Computed values

Calculations on CuCrO2 [R-3m] (temperature: 300, grain: 20) with Boltzmann equation in the hybrid HSE06 (remark: without scattering by spins) yield an average lattice thermal conductivity at 300 K from the Boltzmann transport equation (HSE06) of 83.17 W/mK, a LTC in the most thermally resistive direction at 300 K from the phonon Boltzmann equation at the HSE06 level of 77.90 W/mK, an anisotropy factor κ_lat(max)/κ_lat(min) at T = 300 K from the BTE with the HSE06 hybrid functional of 1.20 and an average lattice thermal conductivity at 300 K for a grain size of 20 nm (HSE06) of 14.5 W/mK. Experimentally, it has a thermal conductivity of 5.5 W/(m K) (polycrystal, 300 K). Calculations on Fe3Rh2Ir3 [Pmmm] with r²SCAN yield a zz component of the Rh electric-field-gradient tensor in its principal axis system of 2.18 ×10²¹ V/m² and a quadrupole asymmetry parameter for rhodium of 0.76.